{"formula": "VRh6Pd intermetallic", "sg": "P4/mmm", "xc": "DFT (r2SCAN)", "vanadium 3d density of states at the Fermi energy per eV per vanadium atom": 0.65, "rhodium 4d density of states at the Fermi energy per eV per rhodium atom": 0.92, "palladium 4d density of states at the Fermi energy per eV per palladium atom": 0.76}
{"formula": "Zr5Fe2 intermetallic", "sg": "C2/c", "xc": "DFT (r2SCAN)", "C11 [GPa]": 143, "C12 [GPa]": 66.2, "C13 [GPa]": 79.4, "C22 [GPa]": 135, "C23 [GPa]": 74.6, "C33 [GPa]": 133}
{"formula": "Ca2AgSn3 intermetallic", "sg": "Cm", "case": "119Sn Mössbauer spectrum", "xc": "DFT (r2SCAN)", "mean IS (vs. CaSnO3 or SnO2) [mm/s]": 2.12}
{"formula": "La5Ag4Au intermetallic", "sg": "P4/mmm", "xc": "DFT (r2SCAN)", "imaginary part of the dielectric constant due to interband transitions at 0.5 eV": 31, "imaginary part of the dielectric constant due to interband transitions at 0.75 eV": 27, "imaginary part of the dielectric constant due to interband transitions at 1 eV": 22, "imaginary part of the dielectric constant due to interband transitions at 1.25 eV": 18, "imaginary part of the dielectric constant due to interband transitions at 1.5 eV": 15, "imaginary part of the dielectric constant due to interband transitions at 2 eV": 13}
{"formula": "CaLaCrTiO6", "sg": "Pc", "xc": "r2SCAN+U", "one-dimensional r.m.s. amplitude of vibration of calcium atoms at 0 K [Å]": 0.049, "one-dimensional r.m.s. amplitude of vibration of lanthanum atoms at 0 K [Å]": 0.033, "one-dimensional r.m.s. amplitude of vibration of chromium atoms at 0 K [Å]": 0.035, "one-dimensional r.m.s. amplitude of vibration of titanium atoms at 0 K [Å]": 0.037, "one-dimensional r.m.s. amplitude of vibration of oxygen atoms at 0 K [Å]": 0.056}
{"formula": "CaTh4As5 (calcium thorium arsenide)", "sg": "Immm", "xc": "the Boltzmann equation for a metal (r2SCAN, scaled by Ziman's formula, with PBEsol's spin-orbit correction)", "r2SCAN Ziman electron-phonon resistivity at 77 K, SOC-corrected where applicable [μΩ cm]": 5.24}
{"formula": "BeMnAlBO6", "sg": "P21/c", "xc": "r2SCANh", "cell volume per atom [Å³ per atom]": 7.8}
{"formula": "Cr3Ir intermetallic", "sg": "Pm-3m", "xc": "DFT (r2SCAN)", "cell volume per atom [Å³ per atom]": 12.2, "expt.": "Cr3Ir (Pm-3n): volume 12.85 Å³/atom (diffraction)"}
{"formula": "Hf2Si", "sg": "I4/mcm", "case": "(112) surface", "xc": "DFT (r2SCAN)", "surface energy [J/m²]": 2.39}
{"formula": "ScCo2 intermetallic", "sg": "Fd-3m", "xc": "LAK", "formation energy from the elements [eV/atom]": -0.18, "expt.": "formation enthalpy -97.5 kJ/mol (by direct synthesis calorimetry)"}
{"formula": "Pd8GaSn2", "sg": "Immm", "xc": "DFT (r2SCAN)", "colour parameter L*": 82, "color coordinate a*": 0.00, "colour coordinate b*": 4, "chroma (C*ab)": 4}
{"formula": "indium niobate (InNbO4)", "sg": "P2/c", "xc": "DFT (r2SCAN)", "C44 [GPa]": 69.9, "C55 [GPa]": 92.9, "C66 [GPa]": 59.7, "C15 [GPa]": 0.8, "C25 [GPa]": -9.6, "C35 [GPa]": 19.3}
{"formula": "In3CrS6 (indium chromium sulfide)", "sg": "R3", "xc": "r2SCAN and PBEsol+U", "centre of the most intense infrared absorption band [1/cm]": 287, "integrated molar absorption coefficient of the strongest IR band [km/mol]": 1866, "total integrated IR intensity [km/mol]": 4812, "maximum polar LO phonon wavenumber [1/cm]": 347}
{"formula": "RbAgLaBr5 (rubidium silver lanthanum bromide)", "sg": "C2/c", "xc": "r2SCAN+rVV10", "centroid of the occupied La 4f PDOS (E_VBM = 0) [eV]": -1.31, "n(Br 4p) per atom summed over filled states": 5.5, "centroid of the occupied Br 4p PDOS (E_VBM = 0) [eV]": -1.77}
{"formula": "Zn4BeS5 (zinc beryllium sulfide)", "sg": "I-4m2", "case": "calculated at 300 K", "xc": "DFT (r2SCAN)", "median mean free path of heat-carrying phonons [nm]": 230, "κ-weighted median phonon speed [km/s]": 3.0, "thermal-conductivity-weighted median phonon lifetime [ps]": 66}
{"formula": "Zr2HfNbSe8 (zirconium hafnium niobium selenide)", "sg": "C2/m", "case": "+2% biaxial strain in (100), no Poisson relaxation", "xc": "optB86b-vdW", "calculated band gap [eV]": 0.00}